formula & symmetry & case & method & result & observed \\
\hline
NbTa₂CN₂ & P-6m2, #187 & - & PET-OMat-S (machine-learned potential) & average volume per atom 11.2 Å^3/atom & - \\
Nb₂V₄ZnAl & R-3m, #166 & - & DFT-r2SCAN & maximum magnetic moment on an individual atom 2.03 μ_B; saturation magnetization 0.00 T; absolute value of the spin polarization at E_F 0.0 % & - \\
Cs₄BSe₂I₃ & P-62m, #189 & nonmagnetic calculation & DFT-r2SCAN & volumetric mass density 3.60 g/cm^3; crystal binding energy relative to isolated atoms 3.15 eV/atom & - \\
Zn2As2O7 & C2/m & at 3 GPa & DFT-PBE & electron effective mass 0.28 m_e & - \\
BaMgSnS₄ & I-4, #82 & - & DFT-r2SCAN & enthalpy of formation -1.41 eV/atom & - \\
L12 Ni3Ge & Pm-3m & on the lattice of Ni3Si & WC & maximum spin magnetic moment on a single atom 0.000 μ_B & - \\
GeNBr & P21 & - & r²SCAN+rVV10 & net spin moment 0.00 μB/atom & - \\
SrO & P6₃/mmc, #194 & - & r²SCAN+rVV10 & average volume per atom 16.9 Å^3/atom & SrO (Fm-3m): volume 17.01 Å³/atom (diffraction) \\